DFT results

AuNiTi₂ [P4mm]; SevenNet-0 (machine-learned potential); ΔHf: -0.40 eV/atom
Al₄CoLa₂Ru₃ [P4̄m2]; PET-OMat-S (machine-learned potential); ΔHf: -0.43 eV/atom
Ag₃Al [Pmmn]; r²SCAN; ΔHf: -0.04 eV/atom
Au₂Ti₃W₃ [R32]; rev-vdW-DF2 (remark: doubtful: it includes the strain energy of another functional's geometry); ΔHf: -0.10 eV/atom
AsCuGeS [R3m]; r²SCAN; ΔHf: -0.27 eV/atom
AlAsSeZn [Pmm2]; r2SCAN+rVV10; ΔHf: -0.67 eV/atom
Co₀.₂₅Mn₀.₇₅Pt₃ [Pm3̄m], random solid solution; r²SCAN; ΔHf: -0.41 eV/atom
AlAsS₄ [I222]; r2SCAN+rVV10; ΔHf: -0.50 eV/atom
GeO₃Sr [P2₁2₁2₁]; r²SCAN; ΔHf: -2.48 eV/atom
AuGa₂ [Fm3̄m]; RPBE; ΔHf: -0.24 eV/atom
Ca₂OSe [Cmcm]; r²SCAN; ΔHf: -2.70 eV/atom
C₂PbSi₂ [R3m]; r2SCAN+rVV10; ΔHf: 0.46 eV/atom
K₄NbO₁₂Pa₃ [Im3̄m]; r²SCAN; ΔHf: -3.19 eV/atom
Ba3Bi2O7 [I4/mmm]; WC (remark: doubtful: it includes the strain energy of another functional's geometry); ΔHf: -2.13 eV/atom
GeNbTi₂ [P4/mmm]; r²SCAN; ΔHf: -0.41 eV/atom
Mg₂O₇Ta₂ [Fd3̄m]; PBEsol; ΔHf: -2.73 eV/atom
BNaO₈Si₃ [P1̄]; r²SCAN; ΔHf: -2.86 eV/atom
MnPd₉Ta₂ [I4/mmm], I4/mmm-type order, 56% pairs of dissimilar atoms; PET-OMat-S (machine-learned potential); ΔHf: -0.43 eV/atom
Ba2Ag2Cd2S5 [C2/m]; r2SCAN+D4; ΔHf: -1.27 eV/atom
C14 Be₂V; r²SCAN; ΔHf: -0.25 eV/atom
GaKSi [P6̄m2]; RPA@r2SCAN; ΔHf: -0.14 eV/atom
In₂N₄W [R3̄], ISPIN = 1; r²SCAN; ΔHf: -0.20 eV/atom
Al₅Co₂NiPd₂ [P1̄]; r²SCAN; ΔHf: -0.64 eV/atom
Li₃N [Pm3̄m]; MACE-MPA-0 (machine-learned potential); ΔHf: -0.38 eV/atom [measured: Li3N (P6/mmm): formation enthalpy = -164 kJ/mol]
AlSnN [P-3m1]; r2SCAN+rVV10; ΔHf: -0.57 eV/atom
Ag₂LuY₃ [P4/mmm]; SG4; ΔHf: -0.19 eV/atom
La2Pd6GaSi [Pmmn]; r²SCAN; ΔHf: -0.83 eV/atom
Ca₂Nb₂O₇ [P2₁]; r2SCAN+D3(BJ)-ATM; ΔHf: -3.23 eV/atom [measured: formation enthalpy = -3346 kJ/mol (298.15 K)]
AmBa₂O₆Zr [P4/mmm]; r²SCAN; ΔHf: -3.30 eV/atom
Mg4ScAg [P4/mmm]; PBEsol; ΔHf: -0.10 eV/atom
S₄Sr₃Zn [P4/mmm]; PET-OMat-S+D3(BJ) (machine-learned potential); ΔHf: -1.76 eV/atom
Rb₃Sb₁₀Sn₆TlZn₇ [R3c]; HSE06; ΔHf: -0.21 eV/atom